Computed values

PBEsol+DMFT run on HfVS4 (P-3m1) finished: coefficient of the T-linear term in the electronic heat capacity = 33.738 mJ/(mol K²)
PBEsol+DMFT run on FeReB2 (Amm2, #38) finished: coefficient of the T-linear term in the electronic heat capacity = 27.560 mJ/(mol K²)
PBEsol+DMFT run on CuCo3 (I4/mmm, #139) finished: coefficient of the T-linear term in the electronic heat capacity = 100.72 mJ/(mol K²)
PBEsol+DMFT run on hexagonal Cr2N finished: coefficient of the T-linear term in the electronic heat capacity = 12.618 mJ/(mol K²)
PBEsol+DMFT run on Ti2SbS (R3m, #160) finished: coefficient of the T-linear term in the electronic heat capacity = 8.572 mJ/(mol K²)
PBEsol+DMFT run on AlRuO3 (Pm-3m) finished: coefficient of the T-linear term in the electronic heat capacity = 15.665 mJ/(mol K²)
PBEsol+DMFT run on NbHf2VC4 (Pmmm, #47) finished: coefficient of the T-linear term in the electronic heat capacity = 9.240 mJ/(mol K²)
PBEsol+DMFT run on Ti2VC3 (I4/mmm), (100) surface, 6.0 Å film finished: coefficient of the T-linear term in the electronic heat capacity = 9.390 mJ/(mol K²)
PBEsol+DMFT run on TiPt7 (I4/mmm) finished: coefficient of the T-linear term in the electronic heat capacity = 17.808 mJ/(mol K²)
PBEsol+DMFT run on Ir2TaTi (Pm, #6), at the lattice parameters of ZrTaIr2 finished: coefficient of the T-linear term in the electronic heat capacity = 7.608 mJ/(mol K²)
PBEsol+DMFT run on B20 CoSi (P2_13, #198), [111] axis strained uniaxially by -1.5% finished: coefficient of the T-linear term in the electronic heat capacity = 0.956 mJ/(mol K²) [observed: CoSi (P213): Sommerfeld coefficient 1 mJ/(mol K²) (at a low temperature, from the heat capacity, on a single crystal)]
PBEsol+DMFT run on Mo3InO9 (P6mm), +3.6% uniaxial strain along [0001] finished: coefficient of the T-linear term in the electronic heat capacity = 35.80 mJ/(mol K²)
PBEsol+DMFT run on Rh3Ru (P6_3/mmc, #194) finished: coefficient of the T-linear term in the electronic heat capacity = 17.748 mJ/(mol K²) [observed: Rh0.75Ru0.25 (alloy, Fm-3m): Sommerfeld coefficient 4.385 mJ/(mol K²) (low-temperature specific heat)]
PBEsol+DMFT run on NiRuHfSi2 (I-4m2, #119) finished: coefficient of the T-linear term in the electronic heat capacity = 5.610 mJ/(mol K²)
PBEsol+DMFT run on CoSe2, film with its surfaces parallel to the (001) planes, approximately 10 Å thick finished: coefficient of the T-linear term in the electronic heat capacity = 10.161 mJ/(mol K²)
PBEsol+DMFT run on Ni7Si (Fm-3m, #225), [111] axis strained by +2.4%, remaining dimensions unchanged finished: coefficient of the T-linear term in the electronic heat capacity = 70.808 mJ/(mol K²)